Measured properties

composition	unit cell volume (measured)
Gd2Pt2O7 (Fd-3m, 88 atoms per cell, 300 K, powder XRD)	1081 Å³, or 12.28 Å³ per atom
CuH16C6Br4N2 (P-1, 58 atoms per cell, 293 K, diffraction)	693.3 Å³, or 11.95 Å³ per atom